Computed values

Calculations on RbF (P63/mmc) with DFT (PBE) yield a volume per atom of 28.5 Å³/atom. As measured, RbF (Fm-3m) has a volume of 22.43 Å³/atom (diffraction).
Calculations on KLi2AuO2 (#58) with DD-r2SCANH with spin-orbit coupling yield a theoretical bandgap energy of 4.24 eV.